First-principles data

Y2Rh2Au in #127 | HSE06 hybrid DFT | density of states N(E) averaged over approximately E_F ± 0.2 eV: 0.399 states/eV per atom
InCrO2 in R-3m, +1.5% biaxial strain in the (11-20) plane, other dimensions held | optB88-vdW | density of states N(E) averaged over approximately E_F ± 0.2 eV: 0.289 states/eV per atom | average v_F: 2.325 10⁵ m/s | maximum site-projected spin moment: 2.811 Bohr magnetons
Hf4IrZn3 in #47 | optB88-vdW | density of states N(E) averaged over approximately E_F ± 0.2 eV: 0.530 states/eV per atom
Ba2MnTeO6 in #123 | GGA-PBEsol | density of states N(E) averaged over approximately E_F ± 0.2 eV: 0.129 states/eV per atom | spin polarisation in the vicinity of the Fermi level: 37.16 % | maximum site-projected spin moment: 3.083 Bohr magnetons; vs experimental value: Ba2MnTeO6 (Fm-3m): ordered moment 4.34 μB (for Mn, 2.1 K, neutron powder diffraction)